Values from experiment

CuInTe2 (chalcopyrite, I-42d, Z = 4) by measurement -> conventional cell volume 476.6 Å³
Fe4N (γ', Pm-3m, Z = 1, near its stability limit) by measurement -> conventional cell volume 54.48 Å³
Co4Ta2O9 (trigonal buckled honeycomb, P-3c1, 30 atoms per cell, single crystal X-ray diffraction) by measurement -> conventional cell volume 327.1 Å³
Yb5Cu11Sn8 (Pmmn, Z = 2, diffraction) by measurement -> conventional cell volume 934.9 Å³
GaH8C4Cl3O (P21/m, Z = 2, 173 K, diffraction) by measurement -> conventional cell volume 453.1 Å³
ZnO (P63mc, 4 atoms per cell) by measurement -> conventional cell volume 47.62 Å³
Tl2SnF6 (P-3m1, 9 atoms per cell, powder X-ray diffraction) by measurement -> conventional cell volume 156.7 Å³
VB (Cmcm, Z = 4, 295 K, diffraction) by measurement -> conventional cell volume 73.28 Å³